Calculated properties

GaAlS₃ (Cmc2₁), biaxial ε_∥ = -1.5%, (010) plane
functional: PBE0
calculated E_gap: 4.42 eV

Fe₅Ni₄Si₃ (Imm2)
functional: optPBE-vdW
remark: doubtful: it includes the strain energy of another functional's geometry
formation energy from the elements: -0.24 eV/atom

Rb₂CeU₂Se₆ (C2/m)
functional: r2SCAN+rVV10
effective valence band density of states (300 K): 3.8e+20 cm^-3
E(VB) − E(VB−1) in the spin channel of the valence-band maximum: 0.03 eV
separation of the valence-band edges of the two spin channels: 1.82 eV

Mg₃Sb₂ (C2/m)
functional: r2SCAN+rVV10
hole mass m_h at 22 degrees from [10−1]: 0.16 m_0
hole mass m_h at 5 degrees from [101]: 1.4 m_0
hole effective mass along b: 2.4 m_0
experiment: Mg3Sb2 (P-3m1): hole mass 0.9 m_e (single crystal, in the basal plane, 20 K, ARPES band curvature along Gamma-K)

MoNi₂Pt₅ (Pbam)
functional: r²SCAN
net magnetic moment μ: 0.00 μB/atom

Ca₅Ga₂Sb₆ (Pbam), arsenic-for-antimony substitution, Wyck. 4h, x/a = 0.16, y/b = 0.09, z/c = 0.5, allowed chemical potentials that minimize the defect's E_f
functional: r2SCAN+rVV10 with HSE06 band edges
formation energy for E_F in the middle of the band gap: 0.03 eV

Na₃Eu₃Bi₂Sb (P-62m)
functional: r2SCAN+rVV10
cell volume per atom: 31.1 Å3/atom

VOF2 (P1), Fe substituting for V (site 4 of 4), 1 in 12
functional: HISS
calculated largest gap near E_F: 2.408 eV
calculated E_LUMO − E_HOMO: 2.408 eV
total magnetic moment per cell: 15 μ_B
largest atomic spin magnetic moment: 4.279 μ_B

K₂AgAsI₆ (R3)
functional: r2SCAN+rVV10
calculated direct gap E_g^dir: 2.19 eV
calculated energy gap including spin-orbit interaction: 1.91 eV

Ga₂GeTe (I-42d), temp. 300 K
functional: r2SCAN+rVV10
cutoff frequency for 50% of the phonon heat transport: 45 1/cm
cutoff frequency for 90% of the phonon heat transport: 92 1/cm

La₂AuTe (Cmcm)
functional: r2SCAN+rVV10
spectral width of the hyperbolic regime: 0.00 eV
mean imaginary part of the interband dielectric function from 800 to 2500 nm: 28

Sr2Ag2Sn (C2/c)
functional: r²SCAN
perceptual lightness L*: 80
a* value: -2
color parameter b*: 3
CIE 1976 a,b chroma: 3

NbNi2CoAl2 (Pmma)
functional: r2SCAN+rVV10
cell volume per atom: 12.3 Å3/atom

VMo2Se2S4 (P3m1)
functional: r2SCAN+rVV10
NN Mo–S separation: 2.41 Å
NN V–Se separation: 2.46 Å

La₇CoBr₁₂ (R-3)
functional: HSE
calculated E_gap: 0.55 eV

Ca5ZnO6 (C2/m), Li on Ca's site, site 4g at 0 0.34 0
functional: r2SCAN with HSE06 band edges
(0/−) defect level above the top of the valence band: 0.96 eV
(0/−) defect level below the bottom of the conduction band: 4.18 eV